Computed values

| Formula | Space group | System | Method | Calculated band gap [eV] | experiment |
|---|---|---|---|---|---|
| germanium | - | using the r²SCAN-relaxed structure | G0W0@HSE06 | 0.95 | - |
| Li3Y2PaTe6 | #12 | - | HSE | 0.00 | - |
| ScTi3N4 | Pm-3m | on the lattice of ScHf3N4 | DFT-LDA | 0.00 | - |
| MnFe2F9 | C2/c | - | r2SCAN+U | 1.50 | - |
| Hf2CoGe | #38 | - | r²SCAN | 0.00 | - |
| LiZrRhPb | #216 | lattice parameters set to LiZrRhSn values | DFT-LDA | 1.38 | - |
| TaNbRu | #42 | - | HSE | 0.00 | - |
| ScTiIr2 | #123 | lattice parameters set to ScTiNi2 values | r²SCAN | 0.00 | - |
| CrCo | #51 | (001)-oriented surface, film 17.2 angstroms in thickness | PBEsol+DMFT | 0.00 | - |
| Zr3SeS5 | R3 | +1% biaxial strain in the (0001) plane, other dimensions held | HSE06+D3 | 1.75 | - |
| Ba2SrZr2SnO9 | #164 | - | SCAN | 4.47 | - |
| YSc2Mg | P4/mmm | - | r²SCAN | 0.00 | - |
| SiO2 | C2/m | - | HSE | 8.34 | SiO2 (amorphous): band gap = 8.9 eV (approximate) |
| Ag3AmSe3 | R-3 | - | r²SCAN | 0.00 | - |
| Ta0.5Sb1.5O5 | #15 | random alloy | HSE | 3.02 | - |
| PtNi2Si4 | R-3m | - | PBEsol+DMFT | 0.00 | - |
| Cu3In | #59 | - | r2SCAN+rVV10 | 0.00 | - |
| Ba2Mg(BO3)2 | #166 | - | HSE | 6.61 | - |
| FeHfSbO6 | #102 | - | HSE | 3.42 | - |
| Ga3NAs2 | #156 | +2.4% biaxial strain parallel to (10-10) | r²SCAN | 0.00 | - |
| Y2CrO6 | #121 | - | HSE | 3.69 | - |
| MgZn3S2Te2 | #5 | - | GW (G0W0@r2SCAN) | 2.97 | - |
| BaAg2Si2 | I4/mmm | on the lattice of BaAg2Ge2 | optB86b-vdW | 0.00 | - |
| Nowotny–Juza lithium zinc arsenide | - | - | HSE | 1.59 | band gap = 1.51 eV (300 K, optical absorption edge) |